Se4Tl2Zn (space group I-4, no. 82) by r2SCAN+rVV10 shifted to the HSE06 gap -> calculated offset of the absorption onset above the band gap 0.04 eV, energy at which direct absorption first reaches 10 per micrometre 2.08 eV, absorption coefficient at 589 nm from direct transitions 10 per μm, limiting efficiency of a 0.5-micrometre-thick solar cell based on the direct absorption spectrum 29.9 %
glassy Si0.6B0.26Al0.14O1.8 by r2SCAN+rVV10 (remark: a learned potential made the glass) -> average Born effective charge of Al 2.66 e, average Born effective charge of B 2.22 e, average Born effective charge of O -1.59 e, average Born effective charge of Si 3.20 e
Li4ICl3 (space group Pmn21) by r²SCAN -> Eg (r2SCAN, no SOC) 5.61 eV
La8Zn2Ga (space group C2/m) by r²SCAN -> electron occupation of the 4s subshell per gallium atom 1.3, Ga 4s-band center vs. EF (occupied states) -5.81 eV, electron occupation of the 4p subshell per gallium atom 2.1, Ga 4p-band center vs. EF (occupied states) -1.31 eV
Sn(100) on a lithiophosphate-type Li3PO4(110) substrate by r2SCAN+rVV10 (remark: this method failed a lab check: a work of adhesion's change between two substrates) -> work of separation 0.280 J m-2, work of adhesion Wad (at most 2γ_metal) 0.280 J m-2, wetting angle 122 degrees
Ni3Pd (space group Pm-3m, no. 221), in the Ni3Fe lattice by HISS -> frequency of the lowest Γ-point optical mode (negative values denote imaginary frequencies) 193.7 cm-1
B1 hafnium nitride, +2.4% strain applied along the [111] axis by HSE06 -> volume 11.7 Å³ per atom [experiment: unstrained HfN (Fm-3m): volume = 11.53 Å³/atom (diffraction)]
Cl2InK (space group P4/mmm, no. 123) by r2SCAN+rVV10 -> E_hull 76 meV/atom, cohesive energy 3.15 eV per atom, crystal density 3.02 g/cc
SrTb2S4 (space group Pnma) by r²SCAN -> Fröhlich α (electrons) 1.86, electron polaron stabilization energy 64 meV, effective mass of the electron polaron 0.78 m_e, Fröhlich polaron coupling constant for holes 2.57, binding energy of the hole polaron 92 meV, effective LO phonon energy ħω_LO 34 meV
Mo3Nb4V (space group Pmmm, no. 47) by r²SCAN -> electron occupation of the 4d subshell per niobium atom 4.2, Nb 4d-band center vs. EF (occupied states) -2.06 eV, electron occupation of the 3d subshell per vanadium atom 3.8, V 3d-band center vs. EF (occupied states) -1.45 eV, electron occupation of the 4d subshell per molybdenum atom 5.3, Mo 4d-band center vs. EF (occupied states) -2.00 eV
MnMo2O8 (space group P-1, no. 2), at a temperature of 600 K by r2SCAN+U+rVV10 -> phonon frequency below which 50% of the heat is carried 60 cm-1, phonon frequency below which 90% of the heat is carried 264 cm-1
Br2Cl4PuRb2 (space group C2/m, no. 12) by r2SCAN+U -> mean Bader effective charge QB of Rb 0.89 e, mean Bader effective charge QB of Pu 2.21 e, mean Bader effective charge QB of Br -0.64 e, mean Bader effective charge QB of Cl -0.68 e
Si0.03125Ge0.96875/Si0.96875Sn0.03125 on Si(001) by HSE06+SOC -> electron barrier from Si0.03125Ge0.96875 into Si0.96875Sn0.03125 -0.388 eV, hole barrier from Si0.03125Ge0.96875 into Si0.96875Sn0.03125 0.876 eV, calculated band gap of Si0.03125Ge0.96875 0.483 eV, calculated band gap of Si0.96875Sn0.03125 0.971 eV
Pt3S5Se (space group Cm, no. 8), ultrathin sheet, 1L by PET-OMat-S+D3(BJ) (machine-learned potential) -> cleaving energy 0.61 J m-2
AgHf23N12 (space group Pmm2, no. 25) by PBEsol -> heat of formation -1.24 eV per atom
CuRbS3Zr (space group Cmcm, no. 63) by r2SCAN shifted to the HSE06 gap -> a-axis refractive index at 589 nm 2.95, real part of the refractive index for E ∥ b at 589 nm 2.62, refractive index nc at 589 nm 3.25